SiGe (space group Pmma) by r2SCAN+SOC => volume 21.4 Å³ per atom
NaCa$_{5}$Cr$_{4}$Si$_{5}$O$_{24}$As (space group I$\bar{4}$c2) by r2SCAN+U => volume 10.9 Å³ per atom
AuAgBa$_{4}$O$_{6}$ (space group Cmcm), pressurized to 20 GPa by DFT (PBEsol) => volume 14.9 Å³ per atom [measured: AuAgBa4O6 (Cmcm) at ambient pressure: volume = 18.22 Å³/atom (diffraction)]
In$_{2}$ZnLa$_{3}$ (space group P4/mmm) by r2SCAN+SOC => volume 29.4 Å³ per atom